DFT results

Calculations on rutile-type ZrO₂ (space group P4₂/mnm, no. 136) with r²SCAN yield a net magnetization of 0.00 μB per atom.

With r2SCAN+rVV10, we obtain for monoclinic C₁₈H₁₂Br₂ (space group P2₁/c, no. 14) an electron DOS mass m_de of 3.2 m_e, a N_C (300 K) of 1.5e+20 per cm³, a ΔE to next CB of 0.00 eV, a hole mass of 4.6 m_e, a density of states effective mass of holes of 5.5 m_e and an effective density of states in the valence band at 300 K of 3.3e+20 per cm³.

With r²SCAN, we obtain for SrPtCuAl5 (space group Imm2) a single-crystal elastic constant C44 of 53.6 GPa, a single-crystal elastic constant C55 of 56.7 GPa and a single-crystal elastic constant C66 of 71.0 GPa.

With r²SCAN, we obtain for monoclinic Ca₈AuGa₂ (space group C2/m, no. 12) an ε_2 at 3 eV excluding the intraband (Drude) term of 5.4 and an ε_2 at 5 eV excluding the intraband (Drude) term of 3.3.

With r²SCAN, we obtain for tetragonal TaPd₉Sb₂ (space group P4/mmm, no. 123) an average net Bader charge per Ta atom of 1.65 e, an average net Bader charge per Pd atom of -0.30 e and an average net Bader charge per Sb atom of 0.50 e.

Calculations on tetragonal BaLaPt₂ (space group P4/mmm, no. 123) with r²SCAN yield a bare intraband plasma frequency ħω_p of 4.50 eV, a minimum unscreened plasma energy over polarizations of 3.78 eV, a ħω of the lowest plasmon of 11.24 eV, a solar absorptance α_s (opaque) of 51 %, a T_lum (film thickness 10 nm) of 25 % and an energy width ΔE of the hyperbolic window of 0.00 eV.

With HSE06, we obtain for Oᵢ (q = 0) in rhombohedral CaGa₂As₂O₇ (space group R32, no. 155) (36-atom cell) a calculated largest eigenvalue gap in the neighborhood of the Fermi level of 5.052 eV and a calculated energy gap between occupied and unoccupied states of 5.052 eV.

Calculations on tetragonal Ag₂MgGaS₄ (space group I4̄, no. 82) with r²SCAN yield a V/N of 22.2 Å^3/atom.

With r²SCAN, we obtain for orthorhombic Nb₂Ru₃Al (space group Cmmm, no. 65) a L* of 79, a CIELAB red-green coordinate a* of -3, a b* of -3 and a C* value in CIELAB color space of 4.

With r²SCAN, we obtain for tetragonal ScNi₅P (space group P4/mmm, no. 123) a bare intraband plasma frequency ħω_p of 2.88 eV, a minimum unscreened plasma energy over polarizations of 2.75 eV, a ħω of the lowest plasmon of 16.43 eV, a Q_LSP (−ε′/ε″) at 633 nm of 0.18, a solar absorptance α_s (opaque) of 42 % and a T_lum (film thickness 10 nm) of 20 %.

With r2SCAN+rVV10, we obtain for C14H11BrN2O4 (space group P-1) an energy offset between the first and second valence bands of 0.00 eV.

With r²SCAN, we obtain for orthorhombic SrAu (space group Cmcm, no. 63) a V/N of 29.5 Å^3/atom. Experimentally, SrAu (P21/m) has a volume of 29.10 Å³/atom (diffraction).

Calculations on monoclinic RbTlS(110) (space group C2/m, no. 12) (8.4 Å film) with LDA (remark: doubtful: it includes the strain energy of another functional's geometry) yield an E_surf of 0.34 J/m2.

With r2SCAN+rVV10, we obtain for SiSe (space group Cmc21) a Si RMS displacement per axis at 298 K of 0.113 Å and a Se RMS displacement per axis at 298 K of 0.135 Å.

With r²SCAN, we obtain for orthorhombic Co₃Ir (space group Pmmm, no. 47) a Co 3d orbital occupancy per atom of 7.7, an E_F-referenced center of mass of the occupied Co 3d partial DOS of -2.98 eV, an Ir 5d orbital occupancy per atom of 8.1 and an E_F-referenced center of mass of the occupied Ir 5d partial DOS of -3.52 eV.

Calculations on monoclinic CaFeO₂Br (space group C2/m, no. 12) with r2SCAN+U yield a formation energy per atom of -2.24 eV/atom.

Calculations on Pd_Ru in cubic NdRu₄Sb₁₂ (space group Im3̄, no. 204) (12.5% Pd) with PBEsol yield a unit cell dimension a of 9.271 Å, a doped-site bond distance d_avg, averaged over the 6 nearest neighbours of 2.656 Å and a relative change in volume per atom of 0.355 %.

With r2SCAN+rVV10, we obtain for tetragonal K₃ZnBr₅ (space group I4/mcm, no. 140) a nearest-neighbour bond length d(Zn–Br) of 2.39 Å and a nearest-neighbour bond length d(K–Br) of 3.22 Å.

With HSE12s, we obtain for L12 PtAu₃ a density of states N(E) averaged over approximately E_F ± 0.2 eV of 0.331 states/eV per atom and an average Fermi velocity of 9.290 10⁵ m/s.

Calculations on a nearest-neighbor V_O–F_O pair in ZnO with HSE06 yield a complex binding energy (> 0 is attractive) for (F_O–V_O) (q = +3) from F_O (q = +1) + V_O (q = +2) of -0.82 eV and a complex binding energy (> 0 is attractive) for (F_O–V_O) (q = +1) from F_O (q = +1) + V_O (q = 0) of 0.06 eV.

Calculations on P2/c ScNbO4(010) on R-3m KLaTe2(10-14) with r2SCAN+rVV10 with HSE06 band edges yield a valence band offset (ScNbO₄ relative to KLaTe₂) of -3.28 eV and a conduction band offset (ScNbO₄ relative to KLaTe₂) of -0.101 eV.

Calculations on monoclinic LaInF₄ (space group C2/c, no. 15) with HSE06 yield a lowest q = 0 optical phonon frequency ν_opt (minus sign if imaginary) of 15.05 cm^-1.

With r²SCAN, we obtain for weberite-type Ag₂ZnAlF₇ a calculated lowest direct bandgap of 2.31 eV.

Calculations on P-3m1 MgCl2(0001) on C2/c SrSiO3(10-1) with r2SCAN+rVV10 with HSE06 band edges yield a valence band offset (MgCl₂ relative to SrSiO₃) of 0.621 eV and a conduction band offset (MgCl₂ relative to SrSiO₃) of 1.17 eV.

Calculations on a-Sb₁₄Te₈₆ with r2SCAN+rVV10 (remark: a learned potential made the glass; its conductivities tend to be high) yield a Cahill–Pohl κ_min at 300 K of 0.22 W/mK, a high-temperature minimum thermal conductivity (Cahill model) of 0.22 W/mK, a longitudinal acoustic velocity of 2.12 km s⁻¹ and a transverse sound speed c_T of 1.14 km s⁻¹.

Calculations on orthorhombic RhZnGa₂ (space group Cmcm, no. 63) with r²SCAN yield a Rh 4d partial density of states at the Fermi level per eV per Rh atom of 0.56, a Zn 3d partial density of states at the Fermi level per eV per Zn atom of 0.015, a Ga 4s partial density of states at the Fermi level per eV per Ga atom of 0.042 and a Ga 4p partial density of states at the Fermi level per eV per Ga atom of 0.40.

With r2SCAN with HSE06 band edges, we obtain for Te_Sb in tetragonal Nb₂Ir₂GaSb (space group I4̄2d, no. 122) (in the growth that favours it most) (remark: further charges may be stable) a formation energy (charge +1, Fermi level at VBM) of -0.38 eV and a formation energy (charge 0, Fermi level at VBM) of 0.59 eV.

Calculations on tetragonal SrBa₃S₄ (space group P4/mmm, no. 123) with PBEsol yield a lowest q = 0 optical phonon frequency ν_opt (minus sign if imaginary) of 46.21 cm^-1, a mean electronic dielectric constant ε_∞ of 4.974, a directionally averaged long-wavelength refractive index of 2.230 and an optical anisotropy Δn (n_e − n_o) of -0.001.

With r2SCAN+rVV10, we obtain for orthorhombic Sr₂MgAsP (space group Cmc2₁, no. 36) an As quadrupolar coupling constant C_Q (absolute value) of 36.1 MHz, a highest As NQR frequency of 18.3 MHz, a V_zz(P) of 2.78 ×10²¹ V/m² and a η_Q(P) of 0.67.

With r²SCAN, we obtain for HfAl4C4 (space group P-3m1) a linear thermal expansion coefficient α_a at 300 K of 4.7 ppm/°C, a b-axis CTE at 300 K of 4.7 ppm/°C and a coefficient of thermal expansion (CTE) in the c direction at 300 K of 8.1 ppm/°C.

With r2SCAN with HSE06 band edges, we obtain for Liᵢ in tetragonal BeCN₂ (space group I4̄m2, no. 119) (in equilibrium with the phases into which the crystal would decompose) (remark: further charges may be stable) a formation energy (charge +1, Fermi level at VBM) of -0.31 eV and a formation energy (charge 0, Fermi level at VBM) of 2.78 eV.

With r2SCAN+rVV10, we obtain for monoclinic LaZnInSe₃ (space group P2₁/m, no. 11) a formation energy per atom of -1.27 eV/atom.